First-principles data

r2SCAN predicts that LuAP (space group I4/mcm) has a hole mass (in the ab plane) of 3.2 m_e and a hole mass (along c) of 3.0 m_e.
r2SCAN gives FrGdO2 (space group P6_3/mmc) an electron density of states mass of 1.2 m_e, an effective density of conduction states at 300 K of 3.1e+19 per cm³, a distance to the next conduction band of its spin of 0.00 eV, a hole mass of 2.6 m_e, a hole density of states mass of 2.5 m_e and an effective density of valence states at 300 K of 1e+20 per cm³.
diffusion Monte Carlo on cohesion (with LDA's fixed nodes) predicts that beta-boron suboxide has a cohesive energy by diffusion Monte Carlo of 6.33 eV per atom.
PBEsol predicts that β-beryllia (biaxial ε_∥ = +1%, (110) plane) has an energy relative to the unstrained cell of 1.826 meV/atom and a mean in-plane stress, positive in tension of 4.638 GPa.
r2SCAN predicts that Rb4AmO4 (space group C2/m) has a mean Bader charge (Rb) of 0.78 e, a mean Bader charge (Am) of 2.23 e and a mean Bader charge (O) of -1.33 e.
r2SCAN gives Y5In2Ga2 (space group Cmce) a volume of 26.8 Å³ per atom.
r2SCAN gives K3LiSi4 (space group Pnma) (temp. 300 K) a frequency below which heat is carried in 100 nm grains (50%) of 36 cm-1 and a frequency below which heat is carried in 100 nm grains (90%) of 104 cm-1.
r2SCAN gives AuCu3-type PuPd3 (space group Pm-3m) a computed band gap with spin-orbit coupling of 0.00 eV. Experimentally, it has a band gap of 0 eV (a metal, no gap).
HSE06 gives K2Li2SrF7 (space group C2/m) a computed least direct gap of 0.60 eV.
MACE-MPA-0 (machine-learned potential) gives Sr2RhCdN (space group P4/mmm) a volume of 23.8 Å³ per atom.
r2SCAN+rVV10 gives PtTeCl (space group P42/mmc) a resistivity times mean free path along worst axis of 109 ×10⁻¹⁶ Ω m².
r2SCAN shifted to the HSE06 gap gives PrV2O6(IO3) (space group Pbcm) a refractive index at 589 nm (along a) of 2.15, a refractive index at 589 nm (along b) of 2.18 and a refractive index at 589 nm (along c) of 2.11.
r2SCAN predicts that Au3GaSi (space group Cmcm) has a mean Bader basin volume (Au) of 28.7 Å³, a mean Bader basin volume (Ga) of 15.8 Å³ and a mean Bader basin volume (Si) of 12.3 Å³.
r2SCAN predicts that hafnia (space group Pbcn) (in the TiO2 lattice) has a computed band gap of 5.21 eV. Experiment gives unstrained HfO2 (phase not stated) a band gap of 5.8 eV.
r2SCAN gives ScHf4Rh5 (space group P4/mmm) an absorption of a small sphere in water (400 to 700 nm) of 21 μm²/μm³ and an absorption of a small sphere in water (700 to 1350 nm) of 7.1 μm²/μm³.
r2SCAN gives LaPd4Pt (space group Cmmm) a bulk modulus of 150 GPa.
BEEF-vdW gives YZrIr2Al (space group I-4m2) a density of states within about 0.2 eV of the Fermi level of 0.747 states/eV per atom.
r2SCAN predicts that Ba2Sr6Ni (space group Fm-3m) has an energy of formation of 0.01 eV per atom.
r2SCAN predicts that TiAl5 (space group P6322) has a net moment of 0.23 μB per atom.
r2SCAN predicts that amorphous indium tin magnesium oxide (Sn/(In+Sn+Mg) = 0.35, Mg/(In+Sn+Mg) = 0.3) (remark: a learned potential made the glass) has a static dielectric constant of 13.481.
r2SCAN predicts that MnCo3Pt4 (space group Pmma) has a states at the Fermi level per eV per atom of its element (Mn 3d) of 0.33, a states at the Fermi level per eV per atom of its element (Co 3d) of 0.65 and a states at the Fermi level per eV per atom of its element (Pt 5d) of 0.30.
r2SCAN predicts that Pd2AuZn (space group Fm-3m) has a mean Bader basin volume (Pd) of 16.0 Å³, a mean Bader basin volume (Au) of 17.6 Å³ and a mean Bader basin volume (Zn) of 11.6 Å³.
r2SCAN predicts that InS (space group Pnnm) has a percent change of axes for 1 percent of volume (a) of 1.00, a percent change of axes for 1 percent of volume (b) of -0.06 and a percent change of axes for 1 percent of volume (c) of 0.06.
r2SCAN predicts that Cu2HfTeSeS (space group C2/m) has a distance to the next valence band of 0.45 eV.
r2SCAN+rVV10 predicts that C10H8Br2Cl2CuN2 (space group P21/c) has a net moment of 0.00 μB per atom.
r2SCAN + spin-orbit coupling predicts that electrons in Ag2GeS3 (space group Cc) (remark: The undoped crystal's own electrons and holes change the coefficient by 10 μV/K or more up to 10¹⁸ per cm³ at 900 K, and the second set's often at heavier doping and lower temperature too. Those values hang on the gap, and on giving electrons and holes the same relaxation time. r2SCAN usually makes a gap too narrow. HSE06 gives these bands a gap of 1.54 eV) has a Seebeck coefficient at 300 K (doping 1e+18 per cm³) of -270 μV/K, a Seebeck coefficient at 300 K (doping 1e+19 per cm³) of -106 μV/K and a Seebeck coefficient at 300 K (doping 1e+20 per cm³) of -30 μV/K.
r2SCAN+rVV10 gives Rb2HgPdCl6 (space group I4/mmm) a mean Bader charge (Rb) of 0.90 e, a mean Bader charge (Hg) of 0.86 e, a mean Bader charge (Pd) of 0.72 e and a mean Bader charge (Cl) of -0.56 e.
HSE06 predicts that LiAgCuCl4 (space group Imma) has a computed least direct gap of 1.93 eV.
r2SCAN+rVV10 predicts that NaTl3Th2Te6 (space group C2/m) has a density of 7.16 g/cm³, an energy above competing phases of 3 meV/atom and a cohesive energy of 4.02 eV/atom.
r2SCAN predicts that SrAgSi2 (space group Cmcm) has an elastic constant (C11) of 113 GPa, an elastic constant (C12) of 41.3 GPa, an elastic constant (C13) of 32.0 GPa, an elastic constant (C22) of 154 GPa, an elastic constant (C23) of 48.7 GPa and an elastic constant (C33) of 126 GPa.
r2SCAN predicts that Ca4ZnO5 (space group I4) (remark: signs depend on the cell's orientation) has a Pockels coefficient (r33) of -3.09 pm/V, a Pockels coefficient (r51) of 0.23 pm/V, a Pockels coefficient (r41) of 0.03 pm/V and a Pockels coefficient (r13) of 0.02 pm/V.
DD-RSH-CAM predicts that the V_O defect in H-type lanthanum disilicate (space group P-1) (2i Wyckoff site with reduced coordinates (0.06, 0.98, 0.15)) (remark: further charges may be stable) has a zero phonon line (electron capture at charge +2) of 4.66 eV, a relaxation energy (electron capture at charge +2) of 2.42 eV, a mean phonon energy (electron capture at charge +2) of 51 meV, a lower bound on the Huang Rhys factor (electron capture at charge +2) of 47.6, a classical barrier to nonradiative capture (electron capture at charge +2) of 0.52 eV and an emission peak if radiative (electron capture at charge +2) of 2.24 eV.